Calculated properties

[WC] layered lithium cobalt oxide, ε_biax = -3% in the (10-10) plane: energy relative to the unstrained cell = 15.01 meV/atom, mean in-plane stress, positive in tension = -10.65 GPa
[r2SCAN] KScP2O7 (space group P312): magnetic moment = 0.00 μB/atom
[r2SCAN] alpha-palladium(II) chloride, temperature: 600, doping: 21: conductivity mass with 10²¹ electrons per cm³ at 600 K = 1.22 mₑ, complexity factor with 10²¹ electrons per cm³ at 600 K = 3.6, peak power factor with electrons at 600 K for 10 fs along the best axis = 116.4 μW/(cm K²), conductivity mass with 10²¹ holes per cm³ at 600 K = 3.64 mₑ, complexity factor with 10²¹ holes per cm³ at 600 K = 2.1, peak power factor with holes at 600 K for 10 fs along the best axis = 61.2 μW/(cm K²)
[r2SCAN+rVV10] rocksalt lithium chloride (space group #225): formation energy = -2.13 eV/atom [lab value: formation enthalpy -408 kJ/mol (cubic)]
[r2SCAN+rVV10] Cs5CuAs2 (space group #166): magnetic moment = 0.00 μB/atom
[PBE] hcp Mg (space group P63/mmc), at 4 GPa: volume = 20.9 Å³/atom [lab value: Mg (P63/mmc) at ambient pressure: volume 23.24 Å³/atom (diffraction)]
[r2SCAN] CaMo2Al4H (space group #139): density = 4.61 g/cm³, states at Fermi level = 0.28 per eV per atom
[RPBE] TaWSi4 (space group #123): formation energy = -0.34 eV/atom